Calculated properties

Crystal & Space group & Theory & Rigidity modulus μ of the isotropic aggregate [GPa] & Isotropic Young's modulus [GPa] & ν_iso & Elastic stiffness constant C11 [GPa] & Elastic stiffness constant C12 [GPa] & Elastic stiffness constant C13 [GPa] & measured \\
\hline
zircon-type HoVO₄ & - & optB86b-vdW & 52.7 & 141 & 0.335 & 260 & 52.1 & 87.8 & C11 246.4 GPa \\
cubic BN & - & SCAN & 407 & 907 & 0.114 & 830 & 173 & 173 & shear modulus 409 GPa (cubic, isotropic average), Young's modulus 846 GPa (cubic, 298 K), Poisson's ratio 0.15 (cubic), C11 820 GPa (cubic, 298 K), C12 190 GPa \\
rock-salt HfC & Fm-3m & AM05 & 191 & 459 & 0.200 & 552 & 107 & 107 & shear modulus 193 GPa (300 K), Young's modulus 424 GPa (rock salt), Poisson's ratio 0.18 (cubic), C11 500 GPa, C12 114 GPa (B1 NaCl, 298 K) \\
ZnO & - & PBE0 & 47.0 & 127 & 0.355 & 214 & 122 & 106 & shear modulus 45.6 GPa (polycrystal, 298 K, density 5700 kg/m3, read from graph), Young's modulus 122 GPa (single crystal), Poisson's ratio 0.358 (hexagonal, polycrystal, 293 K), C11 209.7 GPa (single crystal), C12 121.1 GPa (zincite, single crystal, 298 K), C13 105.1 GPa (single crystal, 300 K) \\